1. SrZnCmRuO6 (Pc): r2SCAN cell volume per atom 12.2 Å³ per atom
2. Sr2RhIr (Amm2): r2SCAN Drude plasma frequency 3.24 eV, rms Fermi velocity ⟨v_F²⟩^(1/2) 4.83 ×10⁵ m/s, product of resistivity and mean free path 23.1 ×10⁻¹⁶ Ω m², smallest principal plasma frequency 2.62 eV, largest principal plasma frequency 3.99 eV, ρ × λ (best axis) 15.2 ×10⁻¹⁶ Ω m²
3. CsSrTeF (P4/nmm): HSE06 average electron effective mass 0.92 m₀
4. Ca3In2Bi4 (Pnnm): HSE06 calculated VBM–CBM gap 0.00 eV
5. Li2VF6 (P42/mnm), evaluated at temperature T = 300 K: r²SCAN+U third- to second-order force ratio F3/F2 in percent at classical thermal displacements 20, percentage contribution of four-phonon processes to the scattering of heat-carrying phonons 14, coherence contribution to lattice thermal conductivity in percent 20
6. NbCo2Pt (P4/mmm): r2SCAN elastic tensor component C11 404 GPa, elastic tensor component C12 182 GPa, elastic tensor component C13 172 GPa, elastic tensor component C33 347 GPa, elastic tensor component C44 173 GPa, elastic tensor component C66 164 GPa
7. SrPtAl6 (P4/mmm), neutral vacant strontium site (VSr), 32-atom supercell, referenced to the pure elements: r²SCAN+SOC (remark: doubtful: it includes the strain energy of another functional's geometry) energy of formation 3.08 eV
8. aluminum fluoride oxide (P41212): HSE06 calculated lowest direct bandgap 7.12 eV, calculated energy gap including spin-orbit interaction 7.12 eV
9. SrPd2InGa (P4/nmm): r2SCAN (remark: metallic, and in good metals electrons carry most of the heat) Pugh's ratio B/G 3.79, P-wave velocity VP 3.84 km s⁻¹, vt 1.70 km s⁻¹, average sound velocity 1.91 km s⁻¹, Debye temperature (ΘD) 205 K, lower limit of lattice thermal conductivity 0.52 W m-1 K-1
10. Ti6Pd5Pt (Immm): r2SCAN Drude plasma frequency 4.61 eV, rms Fermi velocity ⟨v_F²⟩^(1/2) 3.98 ×10⁵ m/s, product of resistivity and mean free path 9.81 ×10⁻¹⁶ Ω m², smallest principal plasma frequency 4.20 eV, largest principal plasma frequency 5.19 eV, ρ × λ (best axis) 7.92 ×10⁻¹⁶ Ω m²
11. Ag2NiAlF7 (Imma): HSE06 largest sphere-integrated Ni moment magnitude 1.77 μB
12. LiBaNpSe3 (Cmcm): r²SCAN+rVV10 Ba quadrupolar coupling constant CQ (absolute value) 13.9 MHz, highest Ba NQR frequency 7.60 MHz
13. NaMgVO4 (Pnma): r²SCAN+U static εr 17.6
14. Zr2VFe5B2 (P4/mbm): r2SCAN Drude plasma frequency 2.54 eV, rms Fermi velocity ⟨v_F²⟩^(1/2) 1.97 ×10⁵ m/s, product of resistivity and mean free path 17.7 ×10⁻¹⁶ Ω m², smallest principal plasma frequency 1.60 eV, largest principal plasma frequency 3.78 eV, ρ × λ (best axis) 9.25 ×10⁻¹⁶ Ω m²
15. zinc-blende Si0.5Ge0.5 (F-43m), complex formed by a phosphorus substitutional on germanium and a phosphorus substitutional on silicon (PGe–PSi), long-range-ordered alloy: HSE06 (remark: P_Ge–P_Si can rearrange into a lower defect) spin magnetic moment in the +1 charge state 1 μB, spin magnetic moment in the 0 charge state 0 μB
16. Ba2ZnO3 (C2/c), neutral vacant oxygen site (VO), lattice site 4e, (x, y, z) = (0, 0.41, 0.25), at the O-rich chemical potential: r2SCAN energy of formation 4.43 eV
17. SrMg2N2 (P-3m1), strontium antisite on the magnesium site (SrMg): r²SCAN with HSE06 band edges emission bandwidth at room temperature for electron capture by a center of charge +1 0.43 eV
18. NiRh4Pt3 (I4/mmm): r2SCAN Js 0.41 T, P(EF) -9 %
19. Sc2HfP3 (C2/m): r2SCAN electric field gradient (EFG) Vzz at hafnium nuclei -1.13 ×10²¹ V/m², EFG asymmetry parameter η at the Hf site 0.02, Hf quadrupolar coupling constant CQ (absolute value) 91.9 MHz, highest Hf NQR frequency 19.7 MHz
20. MgAu2F12 (C2/c): r2SCAN cell volume per atom 13.0 Å³ per atom
21. ZrSi2CGe2 (Imm2): PBEsol (remark: without LO-TO splitting) highest-frequency Γ mode without LO–TO splitting 827 1/cm
22. Mg48Si34O85(OH)62 (Pm): RPBE elastic constant C33 178 GPa, elastic constant C44 60.3 GPa, elastic constant C66 12.3 GPa
23. TlGe52Bi (R3m): r²SCANh enthalpy of formation 0.04 eV per atom
24. Ti5Sb3N (P63/mcm): r2SCAN average QTAIM atomic volume of Ti 11.1 Å3, average QTAIM atomic volume of Sb 27.8 Å3, average QTAIM atomic volume of N 11.6 Å3
25. Dy4Rh7Ge6 (Im-3m): r2SCAN vibrational free energy at 50 K 28 meV per atom, vibrational free energy at 100 K 25 meV per atom, vibrational free energy at 200 K 5 meV per atom, vibrational free energy at 298 K -26 meV per atom, vibrational free energy at 600 K -164 meV per atom, vibrational free energy at 1000 K -406 meV per atom
26. Bi2RuO6 (P42/mnm), evaluated at temperature T = 300 K: r2SCAN 50% quantile of the κL-weighted phonon frequency distribution 55 1/cm, 90% quantile of the κL-weighted phonon frequency distribution 157 1/cm
27. ZrNiAs2 (P4/nmm): r2SCAN mean net atomic charge of Zr from Bader analysis 1.67 e, mean net atomic charge of Ni from Bader analysis -0.09 e, mean net atomic charge of As from Bader analysis -0.79 e
28. La2PdAl2 (C2/m): r2SCAN average QTAIM atomic volume of La 25.3 Å3, average QTAIM atomic volume of Pd 28.6 Å3, average QTAIM atomic volume of Al 20.9 Å3
29. non-crystalline Zn32.7Ge11.5O55.8: r2SCAN (remark: a learned potential made the glass) zero-frequency dielectric constant 11.096
30. Sc8Ni7CuP8 (Pm), spin-unpolarized: r2SCAN crystallographic density Dx 5.37 g cm⁻³, energy of cohesion 5.23 eV per atom, DOS(EF) 0.294 per eV per atom
31. Y2C electride (R-3m), (10-14) surface: r²SCAN+D4 electron work function 2.73 eV; vs expt.: Y2C (R-3m): work function 2.9 eV (polycrystal, photoelectron spectroscopy)
32. YRhGa2 (Cmcm): r2SCAN ε1 at 633 nm -2.2, imaginary relative permittivity (2nk) at 633 nm 18